Lattice constant c: theory against experiment

### CaCo2Si2 (I4/mmm)
| source | value | notes |
|---|---|---|
| r2SCAN | 9.881 Å | calculated |
| PBEsol | 9.812 Å | calculated |
| lab | 9.918 Å | X-ray diffraction |
| lab | 9.92 Å | - |

### ReB4 (P63/mmc)
| source | value | notes |
|---|---|---|
| LDA | 10.72 Å | calculated |
| PBE | 10.83 Å | calculated |
| PBEsol | 10.78 Å | calculated |
| lab | 10.815 Å | hexagonal, puckered boron layers linked by B2 dumbbells, 300 K, synchrotron powder XRD |

### Eu2Au6Al3 (R-3c)
| source | value | notes |
|---|---|---|
| PBE+U | 21.95 Å | calculated |
| lab | 21.771 Å | single crystal, powder and single-crystal X-ray diffraction |

### YBi2O4Br (P4/mmm)
| source | value | notes |
|---|---|---|
| PBE | 9.356 Å | calculated |
| PBEsol | 9.097 Å | calculated |
| r2SCAN | 9.259 Å | calculated |
| lab | 9.144 Å | diffraction |

### Ti2InN MAX phase
| source | value | notes |
|---|---|---|
| LDA | 13.74 Å | calculated |
| r2SCAN | 14.03 Å | calculated |
| PBE | 14.05 Å | calculated |
| lab | 13.97 Å | hexagonal |

### Ti2CdC (P63/mmc)
| source | value | notes |
|---|---|---|
| r2SCAN | 14.46 Å | calculated |
| lab | 14.41 Å | MAX phase |

### RbGdO2 (R-3m)
| source | value | notes |
|---|---|---|
| PBEsol | 19.36 Å | calculated |
| lab | 19.58 Å | diffraction |

### U2OsC2 (I4/mmm)
| source | value | notes |
|---|---|---|
| PBEsol | 12.35 Å | calculated |
| lab | 12.58 Å | filled MoSi2 type |

### CeNiAl (P-62m)
| source | value | notes |
|---|---|---|
| r2SCAN | 4.023 Å | calculated |
| lab | 4.021 Å | - |
| lab | 4.02 Å | ZrNiAl type |

### rhombohedral KAsF6
| source | value | notes |
|---|---|---|
| PBE | 7.394 Å | calculated |
| lab | 7.32 Å | single crystal, single-crystal XRD |
| lab | 7.274 Å | 291 K, diffraction |

### IrB (P-6m2)
| source | value | notes |
|---|---|---|
| r2SCAN | 2.7 Å | calculated |
| PBEsol | 2.696 Å | calculated |
| lab | 2.823 Å | WC type |

### NdCuAl (P-62m)
| source | value | notes |
|---|---|---|
| PBEsol | 4.099 Å | calculated |
| lab | 4.122 Å | Fe2P type |